r²SCAN with HSE06 band edges run on monoclinic ZrO2, Cl in an interstitial position (remark: further charges may be stable) finished: zero phonon line (electron capture at charge 0) = 3.32 eV, relaxation energy (electron capture at charge 0) = 1.42 eV, mean phonon energy (electron capture at charge 0) = 49 meV, lower bound on the Huang Rhys factor (electron capture at charge 0) = 28.9, classical barrier to nonradiative capture (electron capture at charge 0) = 0.64 eV, emission peak if radiative (electron capture at charge 0) = 1.90 eV
DFT-r2SCAN run on tetragonal Ni5SnGe (P4/mmm, No. 123) finished: electrons per atom (filled shells, Ge 4s) = 1.5, band centre from the Fermi level (filled shells, Ge 4s) = -9.83 eV, electrons per atom (filled shells, Ge 4p) = 3.3, band centre from the Fermi level (filled shells, Ge 4p) = -4.10 eV
r²SCAN+rVV10 with HSE06 band edges run on R-3m GeSb2Te4(0001) on R-3 ScCl3(0001) finished: valence offset (film less substrate) = 4.33 eV
DFT-PBEsol run on orthorhombic HfMoGe (Pnma, No. 62), +4.5% biaxial strain parallel to (100) (remark: without LO-TO splitting) finished: highest zone-center phonon = 271 cm⁻¹
DFT-r2SCAN run on trigonal CsSb(PO4)2 (P-3, No. 147) finished: formation energy = -2.19 eV per atom
DFT-r2SCAN run on Y3Co (Pnma), no spin finished: density = 5.20 g/cm³, cohesive energy = 4.30 eV/atom, states at Fermi level = 1.068 per eV per atom
rVV10 run on monoclinic Sn2Ge2S3Te (Pm, No. 6) finished: volume = 26.6 Å³ per atom
r²SCAN+rVV10 run on triclinic Be2(BO3)(OH)·H2O (P1, No. 1) finished: electron mass within layers = 0.57 m_e, electron density of states mass = 0.54 m_e, effective density of conduction states at 300 K = 1e+19 per cm³, distance to the next conduction band = 2.57 eV, hole mass = 5.1 m_e, hole mass within layers = 4.9 m_e
r²SCAN+rVV10 run on Pnma BaBr2(001) on R-3c Al2O3(11-23), fit 4 finished: work of separation = 1.10 J/m², shortest distance across = 2.34 Å, interface dipole = 0.106 eV
r²SCAN+rVV10 run on triclinic C14H12F2N2O3 (P-1, No. 2) finished: calculated least direct gap = 3.31 eV
optB88-vdW run on β-Sn, +0.5% [100] uniaxial strain finished: volume = 30.3 Å³ per atom; vs measured: unstrained Sn (I41/amd): volume 27.05 Å³/atom (diffraction)
DFT-PBEsol run on KH2PO3S (Cm) finished: volume = 14.1 Å³ per atom; vs measured: volume 14.40 Å³/atom (293 K, diffraction)